DFT results

| formula | symmetry | case | theory | remark | result | expt. |
|---|---|---|---|---|---|---|
| orthorhombic V3Si2O8 | Cmce | start: HSE06 | DFT (HSE06) | - | band gap of the HSE06 run from which G0W0 starts 1.83 eV | - |
| orthorhombic La3AlO6 | Cmc2_1 | - | G₀W₀@r2SCAN (with r2SCAN's spin-orbit coupling added) | - | calculated least direct gap by G0W0 with spin-orbit coupling 7.00 eV; calculated excess of the least direct gap over the band gap by G0W0 with spin-orbit coupling 0.12 eV | - |
| orthorhombic CrNi2Ir2 | Immm | - | DFT-r2SCAN | - | nearest neighbours (Ni–Ir) 2.52 Å; nearest neighbours (Cr–Ir) 2.61 Å | - |
| MgMn2O8 | P-3m1 | - | rVV10 | doubtful | mean electron effective mass 3.14 electron masses | - |
| Ruddlesden–Popper Sr3Ti2O7 | I4/mmm | - | r2SCAN+D3(BJ)-ATM | - | lowest optical phonon at the zone centre (negative if imaginary) 88.33 cm⁻¹; mean electronic relative permittivity 4.905; long-wavelength refractive index (mean over directions) 2.215; birefringence (extraordinary less ordinary index) -0.043 | electronic permittivity 4.7 (powder, infrared reflectivity fit) |
| orthorhombic Ba2NpS4 | Pbam | - | r2SCAN+rVV10 | - | site moments (Np) 2.92 μB | - |
| orthorhombic Pd4Au5 | Immm | - | r2SCAN+SOC | doubtful: it includes the strain energy of another functional's geometry | formation energy -0.10 eV per atom | - |
| t-ZrO2 (001)/tetragonal BaCu2O2 (001) interface | - | - | r2SCAN+rVV10 | - | work of separation 0.72 J/m²; shortest distance across 1.82 Å; interface dipole 0.16 eV | - |